Simulation summary

When Ga₂Ni₃Ca in P6/mmm is calculated with r2SCAN, the a-axis resistivity at 300 K is 36 uOhm cm and the c-axis resistivity at 300 K is 4.6 uOhm cm. We ran r²SCAN+U shifted to the HSE06 gap on TlWP₂O₈ in P1̄ and found that its principal refractive index at 589 nm (42° from b) is 1.81, its 589 nm refractive index for polarization 46° off the c-axis is 2.00 and its n (λ = 589 nm, E at 46° to a) is 2.04. We ran r2SCAN on Y2Rh2Si in C2/c and found that its C_abs/V of a small sphere in water (400–700 nm) is 16 μm²/μm³ and its C_abs/V of a small sphere in water (700–1350 nm) is 5.0 μm²/μm³. We ran strained cells' stresses (r²SCAN+rVV10) on HgCd7S16 in R-3 (temperature: 900, bands: hse06, carriers: electrons, doping: 19) and found that its P-wave modulus M as provided to AMSET is 103 GPa. When PuAgBa₂S₅ in Cmc2₁ is calculated with r²SCAN+rVV10, the first-neighbor distance r(Ag–S) is 2.42 Å, the first-neighbor distance r(Pu–S) is 2.62 Å and the first-neighbor distance r(Ba–S) is 3.08 Å. When HgAg₂GeTe₂Se₂ in C2 is calculated with r²SCAN+rVV10 shifted to the HSE06 gap, the n (λ = 589 nm, E at 21° to a) is 3.15, the index of refraction along b at a wavelength of 589 nm is 3.18 and the 589 nm refractive index for polarization 46° off the c-axis is 3.51. We ran HSE06 + spin-orbit coupling on Ba₃IrC₃N₃ in P6₃/m and found that its Seebeck coefficient S of the undoped material at 600 K is -482 uV/K and its Seebeck coefficient S of the undoped material at 900 K is -348 uV/K. We ran r²SCAN+rVV10 with dielectric-dependent hybrid r²SCAN band edges on a chalcopyrite CuAlTe₂(110)/cubic CdS(110) junction (remark: this method missed its lab check) and found that its conduction band offset Ec(CuAlTe₂) − Ec(CdS) is 1.43 eV. We ran HSE06 on FeMn₄Ta₅(110) surface in P4/mmm (8.6 Å thin film) (remark: doubtful: it includes the strain energy of another functional's geometry) and found that its surface formation energy is 2.73 J/m². We ran HSE06 + spin-orbit coupling on CaAgBi in P63mc and found that its intrinsic electrical conductivity divided by the relaxation time at 300 K is 11 ×10¹⁸ per Ω m s, its intrinsic electrical conductivity divided by the relaxation time at 600 K is 13 ×10¹⁸ per Ω m s and its intrinsic electrical conductivity divided by the relaxation time at 900 K is 17 ×10¹⁸ per Ω m s. When Nb₂La₂O₇ in Fd3̄m (double counting: following, bands: pbesol, kelvin: 600) is calculated with PBEsol+DMFT at 600 K, paramagnetic, the band gap of the paramagnetic state from DMFT is 0.0 eV, the largest PM-state long-lived site magnetic moment along one axis calculated with DMFT is 0.80 Bohr magnetons and the largest equal-time local moment along one axis in DMFT is 1.48 Bohr magnetons. When MoNi₂O₆ in P3̄ is calculated with r²SCAN+U, the ΔHf is -1.38 eV/atom. Experiment gives Mo2Zr (Fd-3m) a formation enthalpy of -17.4 kJ/mol (powder, high-temperature direct synthesis calorimetry). When Mo₂Zr Laves phase is calculated with vdW-DF-cx, the ΔHf is -0.12 eV/atom. When Tm₂Ba₃O₅Cl₂ in I4/mmm is calculated with HSE06, the optical permittivity ε_opt is 3.48, the optical refractive index is 1.87, the linear birefringence is 0.011, the sub-gap reflectivity R is 0.091 and the clamped-ion polarisability is 25.5 Å³ per formula unit. We ran r²SCAN+rVV10 on SbSe₂ in C2/m and found that its elastic constant C44 is 7.5 GPa, its elastic constant C55 is 12.3 GPa, its elastic constant C66 is 22.8 GPa, its elastic constant C15 is 4.0 GPa, its elastic constant C25 is -1.2 GPa and its elastic constant C35 is -0.3 GPa. We ran r²SCAN+rVV10 on NH4C2HO4 in P21/c and found that its convex hull distance ΔE_hull is 65 meV/atom, its atomisation energy per atom is 4.52 eV/atom and its theoretical density is 1.71 g/cm^3.